{"compound": "Al2AgTi", "space_group": "P-6m2, No. 187", "method": "WC", "volume per atom [Å³/atom]": 16}
{"compound": "In4SeS5", "space_group": "Pmmn, No. 59", "method": "r2SCAN+rVV10", "volume per atom [Å³/atom]": 24}
{"compound": "Sn3GeO5", "space_group": "P21, No. 4", "method": "r2SCANh", "volume per atom [Å³/atom]": 16}
{"compound": "AlB2-type yttrium disilicide", "method": "GGA-PBEsol", "volume per atom [Å³/atom]": 19, "expt.": "volume = 17.71 Å³/atom (diffraction)"}
{"compound": "La5Sb3", "space_group": "P63/mcm, No. 193", "method": "r²SCAN", "volume per atom [Å³/atom]": 33}
{"compound": "Zn4As2Se", "space_group": "P4/mmm, No. 123", "method": "r2SCAN+rVV10", "volume per atom [Å³/atom]": 24}
{"compound": "ZnAgLa2", "space_group": "Pm, No. 6", "method": "BEEF-vdW", "volume per atom [Å³/atom]": 29}
{"compound": "Al8GaInN4P6", "space_group": "Cm, No. 8", "method": "vdW-DF2", "volume per atom [Å³/atom]": 18}